Calculated properties

HSE06 gives NbZnCd2In3 [C2/m, No. 12] a cell volume per atom of 22.0 Å3/atom.

rVV10 gives rhodium bromide [C2/m, No. 12] a cell volume per atom of 26.6 Å3/atom.

r2SCAN+rVV10 gives Ag2GaBSe4 [P1, No. 1] (spin polarization neglected) a cell volume per atom of 21.4 Å3/atom.

LDA predicts that YLuH2ClI3 [P3m1, No. 156] ((1+1) SL) has a cell volume per atom of 22.6 Å3/atom.

PBEsol gives Cs2NbO3F [I4mm, No. 107] a cell volume per atom of 18.1 Å3/atom.

PBEsol gives Fe4CoAl2 [R-3m, No. 166] (external pressure of 2 GPa) a cell volume per atom of 11.1 Å3/atom.

r2SCAN gives ordered MgS0.5Se0.5 [P-4m2, No. 115] ((100) plane strained biaxially by +1.5%) a cell volume per atom of 24.7 Å3/atom.

r2SCAN gives SrMg3Ag2 [C2/m, No. 12] a cell volume per atom of 24.9 Å3/atom.

r2SCAN+rVV10 predicts that B3 zinc monoxide has a cell volume per atom of 11.7 Å3/atom. When ZnO (P63mc) is measured, the volume is 11.90 Å³/atom (298 K, diffraction).

PBEsol predicts that NbMo2N3 [P6322, No. 182] has a cell volume per atom of 10.1 Å3/atom.

vdW-DF-cx predicts that rutile plumbic oxide has a cell volume per atom of 14.3 Å3/atom. As measured, it has a volume of 13.88 Å³/atom (diffraction).

r2SCAN gives TiMnIr2 [Fm-3m] a cell volume per atom of 14.5 Å3/atom.

r2SCAN+rVV10 gives USn2F8 [C2/m, No. 12] a cell volume per atom of 14.3 Å3/atom.

r2SCAN predicts that Ti5NbSn2 [P-4m2] has a cell volume per atom of 18.2 Å3/atom.

SOGGA predicts that ordered SrCaMgSb1.5As0.5 [Cm, No. 8] has a cell volume per atom of 29.3 Å3/atom.

r2SCAN predicts that RbLi4Cu3Cl12 [Im-3, No. 204] has a cell volume per atom of 20.5 Å3/atom.

r2SCAN predicts that TiTaRu2 [P4/mmm] has a cell volume per atom of 15.0 Å3/atom.

r2SCAN gives Y3Co2Ni7 [R-3m, No. 166] a cell volume per atom of 14.3 Å3/atom.

r2SCAN gives LaNiSn2 [Cmcm, No. 63] a cell volume per atom of 23.6 Å3/atom.

PBEsol gives UNCl [P4/nmm] (+2% uniaxial strain along [001]) a cell volume per atom of 17.1 Å3/atom. Experimentally, unstrained UNCl (P4/nmm) has a volume of 17.97 Å³/atom (diffraction).

r2SCAN+U gives a statistically disordered mixed crystal of YAl0.125V0.875O3 [Pnma, No. 62] a cell volume per atom of 11.2 Å3/atom.

r2SCAN gives Ba2Pt3CuSn4 [P-4m2, No. 115] a cell volume per atom of 24.1 Å3/atom.

r2SCAN predicts that Sc2InSb [I-4m2, No. 119] has a cell volume per atom of 22.8 Å3/atom.

PBEsol gives In3Al2AsN2P2 [Cm] a cell volume per atom of 19.1 Å3/atom.

r2SCAN+rVV10 predicts that CH6N6O [P21/c, No. 14] has a cell volume per atom of 8.0 Å3/atom. Experiment gives it a volume of 8.50 Å³/atom (298 K, diffraction).

PBEsol gives Pd5Pb [R32, No. 155] a cell volume per atom of 15.8 Å3/atom.

r2SCAN predicts that Mg2SnTe4 [I-42m, No. 121] has a cell volume per atom of 36.6 Å3/atom.

r2SCAN gives Ba3Sc2HfO8 [P4/mmm] a cell volume per atom of 15.3 Å3/atom.

r2SCANh gives Ba2Nb2O7 [Cmcm, No. 63] a cell volume per atom of 14.6 Å3/atom.

r2SCAN predicts that face-centered cubic metallic silver ((110) plane strained biaxially by -0.75%) has a cell volume per atom of 17.2 Å3/atom. In the lab, unstrained Ag (Fm-3m) shows a volume of 16.87 Å³/atom (diffraction).

SevenNet-0 (machine-learned potential) predicts that BaScGeF [P4/nmm, No. 129] has a cell volume per atom of 25.2 Å3/atom.

HSE06 predicts that MoPt2 [I4/mmm] has a cell volume per atom of 15.3 Å3/atom. In experiments on MoPt2 (Immm), the volume is 15.06 Å³/atom (diffraction).